Simulation summary

Calculations on BeMg3S2Se2 [R3m, no. 160] (-2.25% biaxial strain in the (10-10) plane, other dimensions held) with M05 yield a calculated lowest direct band-gap energy E_dir of 5.015 eV.
With DFT (r2SCAN), we obtain for LaOBr [P4/nmm] a calculated lowest direct band-gap energy E_dir of 4.295 eV. In experiments on it, the band gap is 5.35 eV (powder, diffuse reflectance).